Crystal  Space group  System  Functional  Result  experimental value
triclinic Ba2AlS4(001) surface  P-1, triclinic  Ba-terminated, with S beneath  r2SCAN+rVV10  perpendicular relaxation of the outermost barium atoms away from the slab's central plane -0.26 Å  -
DyLi2Pb  Fm-3m  -  HSE06 hybrid DFT  average DOS within approximately ±0.2 eV of the Fermi level 0.980 states/eV per atom; spin polarization near EF -89.11 %; maximum site-projected spin moment 4.123 Bohr magnetons  -
rock-salt SrSe  Fm-3m  interstitial H  r2SCAN+rVV10 with HSE06 band edges  trap level Et − Ev (1-/1+) 1.71 eV; trap depth Ec − Et (1-/1+) 1.36 eV  -
Mg3HgO4  Cmmm  La on Hg's site  HSE06 hybrid DFT  trap level Et − Ev (0/1+) 2.15 eV; trap depth Ec − Et (0/1+) 0.00 eV  -
MnRhCoAl  F-43m  -  PBEsol+DMFT  largest screened d-shell local moment in the paramagnetic phase 3.602 Bohr magnetons; maximum equal-time d-shell moment 3.761 Bohr magnetons  -
monoclinic BaCuCoF6  C2, monoclinic  -  r2SCAN+U  E_f -2.78 eV atom⁻¹  -
C4H3BrN2  P21/c  at 1 GPa  MS-B86bl  calculated smallest valence-to-conduction band gap at the same k-point 3.640 eV  -
cubic zirconium dodecaboride  Fm-3m, cubic  -  rVV10  cell volume per atom 7.8 Å³ per atom  volume 7.81 Å³/atom (140 K, diffraction)
orthorhombic Nb3Rh4In  Pmma, orthorhombic  -  r2SCAN meta-GGA  plasma energy 2.87 eV; root-mean-square Fermi velocity 2.70 ×10⁵ m/s; figure of merit ρ0λ 17.4 ×10⁻¹⁶ Ω m²; smallest intraband plasma frequency 2.52 eV; highest plasma frequency ωp in any direction 3.04 eV; ρ0λ along the best axis 15.3 ×10⁻¹⁶ Ω m²  -
AlNb2GaSb2  P-4m2  -  DFT (PBEsol)  E_f -0.30 eV atom⁻¹  -
trigonal LiNpBe2H8  P-3m1, trigonal  -  r2SCAN meta-GGA  Np magnetic moment 3.27 Bohr magnetons  -
Bi4V2O11  P-1  V vacancy  HSE06 hybrid DFT  trap level Et − Ev (0/1+) 0.52 eV; trap depth Ec − Et (0/1+) 2.78 eV; trap level Et − Ev (1-/0) 1.34 eV; trap depth Ec − Et (1-/0) 1.96 eV; trap level Et − Ev (2-/1-) 1.75 eV; trap depth Ec − Et (2-/1-) 1.55 eV  -